Simulation summary

ScSb [P4/mmm]; DFT (r2SCAN); formation energy -0.68 eV/atom; vs expt.: ScSb (Fm-3m): formation enthalpy -224 kJ/mol, or -1.161 eV/atom (298 K, direct synthesis calorimetry)
CuAl2-type Mo₂B; DFT (r2SCAN); formation energy -0.33 eV/atom; vs expt.: formation enthalpy -0.369 eV/atom (tetragonal)
trigonal MoTiSiC₃ [P3m1]; MS-PBEl; formation energy 0.17 eV/atom
monoclinic AgPdF₄ [C2/c]; DFT (r2SCAN); formation energy -1.38 eV/atom
trigonal TiSnPtTe₆ [P3m1]; mBEEF (remark: doubtful: it includes the strain energy of another functional's geometry); formation energy -0.42 eV/atom
CaMgPb [Pnma]; DFT (r2SCAN); formation energy -0.58 eV/atom
orthorhombic Cs₃RbPt₂Bi₄ [Amm2]; DFT (r2SCAN); formation energy -0.48 eV/atom
monoclinic TiPt₂Se₆ [C2/m]; rev-vdW-DF2; formation energy -0.57 eV/atom
orthorhombic Cs₂LiScSb₂ [Ibam]; r2SCAN+rVV10; formation energy -0.87 eV/atom
monoclinic Rb₂CN₂ [C2/m]; DFT (r2SCAN); formation energy -0.56 eV/atom
trigonal Sn₃Ge₂Si [P3m1]; rMS-RPBEl (remark: doubtful: it includes the strain energy of another functional's geometry); formation energy 0.14 eV/atom
hexagonal ZrNbW₂N₄ [P6̄m2]; MACE-MPA-0 (machine-learned potential) (remark: doubtful: it relaxed to a cell whose proportions differ from the given one's by over 8%); formation energy -0.75 eV/atom
orthorhombic WAs [Pnma]; DFT-LDA (remark: doubtful: it includes the strain energy of another functional's geometry); formation energy -0.02 eV/atom
BeAl2Ge2As4 [C2]; r2SCAN+rVV10; formation energy -0.36 eV/atom
Mn5Ga2 [I4/mmm]; DFT (PBEsol); formation energy -0.04 eV/atom
monoclinic LaSbO₄ [P2₁/c]; DFT (r2SCAN); formation energy -2.58 eV/atom
rhombohedral Rb₁₂KO₇ [R3̄]; r2SCAN+rVV10; formation energy -1.02 eV/atom
rhombohedral Ni₂AgCu₃Al₂ [R3m]; LAK (remark: doubtful: it includes the strain energy of another functional's geometry); formation energy -0.10 eV/atom
monoclinic Sc₈As₄Se₃ [C2/m]; DFT (r2SCAN); formation energy -1.58 eV/atom
La3Rh2Cu2Ge4 [Immm]; DFT (r2SCAN); formation energy -0.84 eV/atom
monoclinic Na₂Cr₃Hf₄Si₃O₂₄ [C2]; DFT (r2SCAN); formation energy -2.77 eV/atom
cubic LiPt₇ [Fm3̄m]; DFT (r2SCAN); formation energy -0.27 eV/atom
monoclinic Ta₂NbOs₃Rh₆ [C2/m]; vdW-DF (remark: doubtful: it includes the strain energy of another functional's geometry); formation energy -0.37 eV/atom
trigonal InAl₃Sb₄ [P3m1]; SevenNet-l3i5 (machine-learned potential); formation energy -0.15 eV/atom
tetragonal RbAuC₂ [P4₂/mmc]; PET-OMat-S (machine-learned potential); formation energy 0.10 eV/atom
tetragonal Mg₅AgSn₄ [P4/mmm]; PET-OMAD-S (machine-learned potential); formation energy -0.17 eV/atom
chalcopyrite ZnGeP₂; RPBE; formation energy -0.22 eV/atom; vs expt.: formation enthalpy -96.7 kJ/mol
tetragonal MgCuSTe [P4/mmm]; hybrid DFT (HSE06) (remark: doubtful: it includes the strain energy of another functional's geometry); formation energy -0.59 eV/atom
orthorhombic Ni₃Pd₃In₂Sn₄ [Imm2]; PET-OMat-S (machine-learned potential); formation energy -0.35 eV/atom
hexagonal Rb₂W₃Mo₃Te₃Se₃ [P6̄]; r2SCAN+rVV10; formation energy -0.60 eV/atom
rhombohedral SrAg₂Se₂ [R3̄m]; SevenNet-0 (machine-learned potential); formation energy -0.81 eV/atom
orthorhombic CsNbB₂O₆ [Pmn2₁]; rVV10; formation energy -2.68 eV/atom